{"compound": "barium lanthanum silver oxide (Ba₂LaAg₅O₆)", "space_group": "C2/m, No. 12", "method": "DFT (r2SCAN)", "formation energy per atom [eV per atom]": -1.52}
{"compound": "Al₁₁NbO₂₄Se₂Sr₈", "space_group": "P4̄, No. 81", "method": "DFT (r2SCAN)", "formation energy per atom [eV per atom]": -3.15}
{"compound": "Nb3CN2", "space_group": "Ima2", "method": "DFT (PBEsol)", "formation energy per atom [eV per atom]": -0.97}
{"compound": "Fe-Ni-Rh compound FeNi₆Rh", "space_group": "P6̄m2, No. 187", "method": "DFT (r2SCAN)", "formation energy per atom [eV per atom]": -0.04}
{"compound": "lead tin oxide (Pb₆SnO₈)", "space_group": "Fm3̄m, No. 225", "method": "DFT (r2SCAN)", "formation energy per atom [eV per atom]": -1.22}
{"compound": "MgAgP", "space_group": "P4/nmm", "method": "PET-OMat-S (machine-learned potential)", "formation energy per atom [eV per atom]": -0.28}
{"compound": "NbO₈Si₃", "space_group": "Cmmm, No. 65", "method": "hybrid DFT (HSE06)", "remark": "doubtful: it includes the strain energy of another functional's geometry", "formation energy per atom [eV per atom]": -1.88}
{"compound": "Y-Pt-Sn compound Y₄PtSn₈", "space_group": "Pmm2, No. 25", "method": "DFT (r2SCAN)", "formation energy per atom [eV per atom]": -0.66}
{"compound": "LaPtAl2", "space_group": "Cmcm", "method": "DFT (r2SCAN)", "remark": "doubtful: it includes the strain energy of another functional's geometry", "formation energy per atom [eV per atom]": -0.98}
{"compound": "cesium zinc chloride (CsZn₅Cl₁₁)", "space_group": "C2/m, No. 12", "method": "r2SCAN+rVV10", "formation energy per atom [eV per atom]": -1.49}
{"compound": "lutetium germanide (Lu₅Ge₃)", "space_group": "I4/mcm, No. 140", "method": "DFT (r2SCAN)", "formation energy per atom [eV per atom]": -0.78, "experiment": "Lu5Ge3 (P63/mcm): formation enthalpy = -745 kJ/mol (at 298 K)"}
{"compound": "Hf3InN", "space_group": "Pm-3m", "method": "DFT (r2SCAN)", "formation energy per atom [eV per atom]": -0.80}
{"compound": "CO₃Sn", "space_group": "Pnma, No. 62", "method": "r2SCAN+rVV10", "formation energy per atom [eV per atom]": -1.41}
{"compound": "lanthanum rhodium oxide (La₄RhO₇)", "space_group": "C2/m, No. 12", "method": "DFT (r2SCAN)", "formation energy per atom [eV per atom]": -3.19}
{"compound": "B₂H₆MgO₇", "space_group": "P4₂/n, No. 86", "method": "DFT (r2SCAN)", "formation energy per atom [eV per atom]": -1.81}
{"compound": "BaBi₂CaI₂O₄", "space_group": "Amm2, No. 38", "method": "MS1", "remark": "doubtful: it includes the strain energy of another functional's geometry", "formation energy per atom [eV per atom]": -1.89}
{"compound": "dysprosium nickel germanide (DyNi₂Ge₂)", "space_group": "I4/mmm, No. 139", "method": "DFT (r2SCAN)", "formation energy per atom [eV per atom]": -0.72}
{"compound": "Y-Pd-Zn compound YPd₂Zn₉", "space_group": "I4₁/amd, No. 141", "method": "DFT (r2SCAN)", "formation energy per atom [eV per atom]": -0.39}
{"compound": "O₆SiV₄", "space_group": "Pnma, No. 62", "method": "r2SCAN+U", "formation energy per atom [eV per atom]": -2.30}
{"compound": "ScRh2Zn", "space_group": "Fm-3m", "method": "DFT (r2SCAN)", "formation energy per atom [eV per atom]": -0.82}
{"compound": "iron niobium vanadium selenide (Fe₂Nb₅VSe₂₀)", "space_group": "Pm, No. 6", "method": "r2SCAN+rVV10", "formation energy per atom [eV per atom]": -0.72}
{"compound": "lanthanum cobalt oxide (LaCoO₃)", "space_group": "Pnma, No. 62", "method": "r2SCAN+U", "formation energy per atom [eV per atom]": -2.54, "experiment": "LaCoO3 (R-3c): formation enthalpy = -1232 kJ/mol (powder, 298.15 K, acid solution calorimetry)"}
{"compound": "nickel iron fluoride (Ni₂FeF₇)", "space_group": "P2₁/c, No. 14", "method": "r2SCAN+U", "formation energy per atom [eV per atom]": -2.43}
{"compound": "barium calcium tin telluride (Ba₂CaSnTe₄)", "space_group": "P2/m, No. 10", "method": "rSCAN", "remark": "doubtful: it includes the strain energy of another functional's geometry", "formation energy per atom [eV per atom]": -1.54}